Ba3ZnB5O10(PO4) (BZBP) (Pmn21) was studied in r²SCAN, where its theoretical direct band gap deformation potential ∂E_g,dir/∂ln V equals -5.49 eV and its bulk modulus (K) equals 80.3 GPa.

Experiment gives LaNbO4 (C2/c) a bulk modulus of 111 GPa (high-pressure study to 3.3 GPa). scheelite lanthanum orthoniobate was studied in r²SCAN, where its theoretical direct band gap deformation potential ∂E_g,dir/∂ln V equals -0.82 eV and its bulk modulus (K) equals 117 GPa.

Ga2SiTe (I-42d) was studied in r2SCAN+rVV10, where its theoretical direct band gap deformation potential ∂E_g,dir/∂ln V equals 1.69 eV and its bulk modulus (K) equals 59.5 GPa.